First-principles data

Ga6Mg5 (space group P63/mcm, No. 193); r²SCAN; volume: 19.3 A^3/atom
NbMo3O11 (space group R3m); r²SCAN; volume: 15.5 A^3/atom
Zr2Ta4Al3C3 (space group C2/c); r²SCAN; volume: 15.1 A^3/atom
Y3BC3 (space group P4/mmm); r²SCAN; volume: 15.3 A^3/atom
InO (space group I4/mmm); optB88-vdW; volume: 19.2 A^3/atom
Fe4Co2PdNi (space group P4mm), at 2 GPa; PBEsol; volume: 11.4 A^3/atom
Fe7Ta6 (space group R-3m, No. 166); r²SCAN; volume: 14.3 A^3/atom
In5Ga3Se7S (space group P3m1), +1.6% biaxial strain in the (0001) plane; rev-vdW-DF2; volume: 28.2 A^3/atom
ordered Cs0.5Li0.5F (space group C2/c, No. 15); r²SCAN; volume: 17.7 A^3/atom; vs lab value: volume = 17.88 Å³/atom (diffraction)
GaInBP3 (space group P3m1, No. 156), +1% biaxial strain in the (0001) plane; MACE-MPA-0 (machine-learned potential); volume: 19.7 A^3/atom
AlB2-type PuB2 (space group P6/mmm); r²SCAN (remark: not the ground state); volume: 11.8 A^3/atom; vs lab value: volume = 11.38 Å³/atom (diffraction)
TiCuLa3S7 (space group P63, No. 173); SevenNet-0 (machine-learned potential); volume: 23.1 A^3/atom
AlNb2Ta (space group P4/mmm, No. 123); PBEsol; volume: 17.1 A^3/atom
Ni3Cu3Fe (space group R3m, No. 160); EAM (force field); volume: 11.4 A^3/atom
CaSF (space group I4/mmm); r²SCAN; volume: 17.7 A^3/atom
Sc4Bi3Se (space group Cmmm); r2SCAN+rVV10; volume: 25.1 A^3/atom
GaRu4Zr2Sc (space group R-3m, No. 166); r²SCAN; volume: 16.0 A^3/atom
ZrTi2Sr3O9 (space group P-3m1, No. 164); PBEsol; volume: 12.5 A^3/atom
Au2RuAg (space group I-4m2, No. 119); r²SCAN; volume: 16.8 A^3/atom
W4VGe3 (space group I4/mcm, No. 140), -1.5% biaxial strain in the (001) plane; SevenNet-0 (machine-learned potential); volume: 14.9 A^3/atom
MgInMoF6 (space group Imma); r2SCAN+U; volume: 16.8 A^3/atom
La3Co (space group Pnma); r²SCAN; volume: 29.9 A^3/atom
Au3Li2La (space group P4/mmm, No. 123); PBEsol+U; volume: 18.2 A^3/atom
Ge5Si7 (space group P3m1); PBEsol; volume: 21.1 A^3/atom